Computed values

According to r2SCAN, triclinic GaAl3O6 (P-1) has a theoretical E_g (direct) of 4.83 eV. As measured, GaAl3O6 (alloy, R-3c) has a band gap of 7.88 eV (film, XPS energy-loss onset).
At the r²SCAN+U level, triclinic K2UCl6 (P-1) (remark: without LO-TO splitting) shows a highest optical phonon frequency at Γ of 294 cm^-1.
According to r²SCAN+rVV10, monoclinic LaAc2ThBi4 (P2/m) has a L* (CIELAB colour) of 68, a CIELAB a* of 1, a b* coordinate in CIELAB colour space of -3 and a CIELAB chroma of 3.
According to PBEsol, the (310) surface of kappa-Fe3AlC (Pm-3m) has a specific surface energy of 2.75 J m-2.
At the PBEsol level, rhombohedral MgZnC2N4 (R-3m) shows a theoretical band gap of 2.72 eV.
At the r²SCAN+rVV10 level, the (10-11) hexagonal Sr5Nb3O12F surface (P6_3/m) (remark: about 0.4 eV less on a face of like energy; a learned potential puts a cut that couldn't be used 0.09 J/m² lower) shows a semilocal electron affinity χ = E_vac − E_C of 1.46 eV and a depth of the valence band maximum below the vacuum level in semilocal DFT of 6.42 eV.
At the HSE06 level, tetragonal Ag2GaBTe4 (I-4) shows a theoretical band gap of 1.61 eV.
According to r2SCAN, trigonal Zr3C2 (P-3m1) has a compression modulus of 146 GPa.